Simulation summary

formula  space group  system  theory  remark  result  expt.
CaAl4Te7  Pmn21, #31  at 300 K  r²SCAN+rVV10  -  lattice thermal conductivity 1.6 W/(m K); isotopically pure lattice thermal conductivity 1.6 W/(m K); lattice thermal conductivity in 100 nm grains 1.0 W/(m K); lattice thermal diffusivity 1.4 mm²/s; isochoric heat capacity 1.12 MJ/(m³ K); heat capacity weighted anharmonic linewidth percent of frequency 1.4  -
Sc2CuSi3  Fmmm  -  r²SCAN  -  bulk modulus 112 GPa  -
InAu2Sb  R-3m, #166  +1.6% uniaxial strain along [1-100]  GGA-PBEsol  -  lowest optical phonon at the zone centre (negative if imaginary) 77.65 cm⁻¹  -
AgAlTe2  P-4m2, #115  -  HSE06  -  calculated band gap 1.43 eV  AgAlTe2 (I-42d): band gap 2.3 eV
amorphous Si0.44B0.35Al0.21O1.72  -  -  r²SCAN  a learned potential made the glass  static dielectric constant 4.090  -
Sn2BO3Br  P321  on the lattice of Pb2BO3Br  AM05  -  calculated band gap 2.75 eV  -
monolayer ZrS2 on Pd(111)  -  -  r²SCAN+rVV10  -  unrelaxed work of separation 1.55 J/m²; spacing 2.00 Å; work function of the contact 5.30 eV; change of vacuum level on adding the sheet 0.163 eV  -
Ge4SiC  P3m1  at 5 GPa  r²SCAN  -  volume 17.6 Å³/atom  -
CsRb3K2I6  C2/m, #12  -  r²SCAN+rVV10  -  volume 48.2 Å³/atom  -
NiH6I2  C2/m  -  r²SCAN+rVV10 shifted to the HSE06 gap  -  refractive index at 589 nm (along a) 1.65; refractive index at 589 nm (along b) 1.93; refractive index at 589 nm (along c) 2.19  -
Ba5Sr2In5  R-3m  -  r²SCAN  -  electrons per atom (filled shells, Ba 5p) 6.0; band centre from the Fermi level (filled shells, Ba 5p) -14.39 eV; electrons per atom (filled shells, In 5s) 1.7; band centre from the Fermi level (filled shells, In 5s) -5.09 eV; electrons per atom (filled shells, In 5p) 2.9; band centre from the Fermi level (filled shells, In 5p) -1.03 eV  -
K4Mo5O15(SeO3)2·2H2O  C2, #5  -  r²SCAN  -  hole mass (along c) 15 m_e  -
Hf2V3Si  P63/mmc, #194  -  GGA-PBEsol  -  bulk modulus 157 GPa  -
BaNb2F11  Ibam, #72  -  r²SCAN  -  field gradient Vzz (Ba) 4.45 ×10²¹ V/m²; field gradient's asymmetry (Ba) 0.97; quadrupole coupling size (Ba) 25.4 MHz; highest NQR line (Ba) 14.5 MHz; field gradient Vzz (Nb) -9.93 ×10²¹ V/m²; field gradient's asymmetry (Nb) 0.88  -
CeAc(BO3)2  C2/c, #15  -  r²SCAN+U  -  energy above hull 21 meV/atom; density 6.01 g/cm³  -
C5H10Cl3MoO2  P-1, #2  -  r²SCAN+rVV10  -  mean Bader charge (Mo) 2.29 e; mean Bader charge (H) 0.05 e; mean Bader charge (C) 0.17 e; mean Bader charge (O) -0.96 e; mean Bader charge (Cl) -0.56 e  -
Pd2InSi  Pmmn, #59  -  r²SCAN  -  mean Bader charge (Pd) -0.72 e; mean Bader charge (In) 0.57 e; mean Bader charge (Si) 0.88 e  -
C9H13CuN4S4  P-1, #2  -  r²SCAN+rVV10  -  mean Bader charge (Cu) 0.83 e; mean Bader charge (C) 0.16 e; mean Bader charge (N) -0.81 e; mean Bader charge (H) 0.06 e; mean Bader charge (S) 0.03 e  -
Ba3Pd2O7  I4/mmm, #139  -  r²SCAN  -  nearest neighbours (Pd–O) 1.99 Å; nearest neighbours (Ba–O) 2.68 Å  -
HfZrO4  Pc  Si on Hf's site next to Sr on Hf's site, an ordered alloy  PBE0  the host may rearrange around Si_Hf–Sr_Hf(0)  binding energy (positive if they attract) (Si_Hf(0) + Sr_Hf(0) → Si_Hf–Sr_Hf(0)) 1.71 eV  -
BaFeCr2O8  C2/m, #12  -  r²SCAN+U  -  site moments (Fe) 3.50 μB  -
BSeF  P21/m, #11  -  r²SCAN with spin–orbit coupling  -  valence spin splitting 0.00 meV; valence spin splitting coefficient α 0.00 eV Å; conduction spin splitting 0.00 meV; conduction spin splitting coefficient α 0.00 eV Å  -
Ba3SrNb2O9  P-3m1, #164  Hf replacing Nb, 1 in 4  SCAN0  -  calculated widest gap near the Fermi level 3.536 eV; calculated gap between filled and empty levels 0.000 eV; net spin moment of the cell 1 μB; largest spin moment on one atom 0.320 μB  -
LaMg2Ni9  R-3m, #166  -  PBEsol+DMFT at 600 K with a fixed double counting, paramagnetic  -  paramagnet's gap by DMFT 0.0 eV; mass enhancement by DMFT 1.66; electronic heat capacity coefficient γ by DMFT, per formula unit 64.5 mJ/(mol K²); largest instantaneous local moment along one axis by DMFT 1.00 μB; paramagnet's largest lasting local moment along one axis by DMFT 0.16 μB  -
Sc3Co2In4  P-6, #174  -  r²SCAN  -  site moments (Sc) 0.12 μB  -
Ba2BiNbO6(130)  Cmc21, #36  -  r²SCAN  -  surface ionization energy 4.56 eV  -
In2O3(110) with a Nb3Te(110) overlayer  -  -  r²SCAN+rVV10  this method failed a lab check: work of separation  work of separation 3.63 J/m²  -
PbSnSTe  I-4m2, #119  -  PET-OMat-S (machine-learned potential)  -  formation energy -0.37 eV/atom  -
WRhP2  P63/mmc, #194  -  r²SCAN  -  absorption of a small sphere in water (400 to 700 nm) 11 μm²/μm³; absorption of a small sphere in water (700 to 1350 nm) 4.6 μm²/μm³  -
SrIrV2O8  P-3m1, #164  -  r²SCAN  -  field gradient Vzz (Sr) -9.90 ×10²¹ V/m²; field gradient's asymmetry (Sr) 0.06; quadrupole coupling size (Sr) 73.0 MHz; highest NQR line (Sr) 12.2 MHz; field gradient Vzz (V) -0.82 ×10²¹ V/m²; field gradient's asymmetry (V) 0.61  -
argyrodite Ag7PS6  -  F replacing S, site 12b at 0.11 0.62 0.12, in the growth that favours it most  r²SCAN with HSE06 band edges  -  formation energy with Fermi level in mid gap 0.81 eV  -
YMn2SiN  Cmcm, #63  neutral Si vacancy defect, Si-rich  r²SCAN  -  formation energy 2.72 eV  -